Calculated properties

Calculations on V6MoW3 (Amm2, No. 38) with SG4 yield a mean atomic volume of 14.0 Å³/atom.
Calculations on Tb3Ru4Si12 (Cmce, No. 64) with DFT-r2SCAN yield a mean atomic volume of 16.0 Å³/atom.
Calculations on Sr2GeAs2TeO12 (C2/m, No. 12) with DFT-HSE06 yield a mean atomic volume of 13.0 Å³/atom.
With DFT-HSE06, we obtain for CsMg4P2As (P4/mmm) a mean atomic volume of 25.9 Å³/atom.
With DFT-HSE06, we obtain for beta-Mn2V2O7 a mean atomic volume of 12.9 Å³/atom. Experiment gives Mn2V2O7 (C2/m) a volume of 12.85 Å³/atom (diffraction).
With DFT-r2SCAN, we obtain for Zr3Ni6Si5 (Pmmn, No. 59) a mean atomic volume of 13.4 Å³/atom.
Calculations on MgHf4Nb6Sn4C8 (P2/m, No. 10) with DFT-r2SCAN yield a mean atomic volume of 15.5 Å³/atom.
Calculations on Cr2In (I4/mmm, No. 139) with GAM yield a mean atomic volume of 14.6 Å³/atom.
Calculations on AgIn2AsTe2 (Cc) with r2SCAN+rVV10 yield a mean atomic volume of 31.7 Å³/atom.
With DFT-PBEsol, we obtain for CoPdSi (F-43m, No. 216) a mean atomic volume of 13.4 Å³/atom.
With r2SCAN+U, we obtain for Rb2CaPu3O12 (P-1, No. 2) a mean atomic volume of 17.1 Å³/atom.
With PET-OMAD-S (machine-learned potential), we obtain for Al5P4As (Imm2) a mean atomic volume of 20.9 Å³/atom.
With DFT-r2SCAN, we obtain for Sc4AgZnAl2 (R-3m) a mean atomic volume of 19.5 Å³/atom.
With WC, we obtain for ZnCdSn3O8 (Cm, No. 8) a mean atomic volume of 13.3 Å³/atom.
Calculations on Li2MgIn (Fm-3m, No. 225) with PET-OMAD-S (machine-learned potential) yield a mean atomic volume of 18.3 Å³/atom.
With HSE06+D3, we obtain for BI3 (P63/m, No. 176) (at 8 GPa) a mean atomic volume of 27.0 Å³/atom.
Calculations on Mo (Im-3m, No. 229) with DFT-r2SCAN yield a mean atomic volume of 15.6 Å³/atom. Measurements on it find a volume of 15.59 Å³/atom (diffraction).
Calculations on NaBaP3O9 (P212121, No. 19) with DFT-r2SCAN yield a mean atomic volume of 14.1 Å³/atom. As measured, it has a volume of 14.02 Å³/atom (diffraction).
Calculations on C6H9FO4 (P212121) (at 4 GPa) with HSE06+D3(BJ) (remark: doubtful: the cell isn't fully relaxed) yield a mean atomic volume of 7.4 Å³/atom. Experiment gives C6H9FO4 (P212121) at ambient pressure a volume of 8.98 Å³/atom (150 K, diffraction).
Calculations on Cd4HgSe5 (R3m, No. 160) (at 2 GPa) with PBEsol0+SOC yield a mean atomic volume of 27.0 Å³/atom.
Calculations on Ba2PtSn (Cmcm) with DFT-r2SCAN yield a mean atomic volume of 33.9 Å³/atom.
Calculations on ZnWO4 (P2/c, No. 13) (-2% uniaxial strain along [010]) with MACE-MPA-0+D3(BJ) (machine-learned potential) yield a mean atomic volume of 11.3 Å³/atom. In experiments on unstrained ZnWO4 (P2/c), the volume is 11.03 Å³/atom (diffraction).
With r2SCAN+D3(BJ), we obtain for Pt5Pd3 (R-3m) a mean atomic volume of 14.9 Å³/atom.
Calculations on PbAl2Si2O8 feldspar with DFT-r2SCAN yield a mean atomic volume of 13.8 Å³/atom.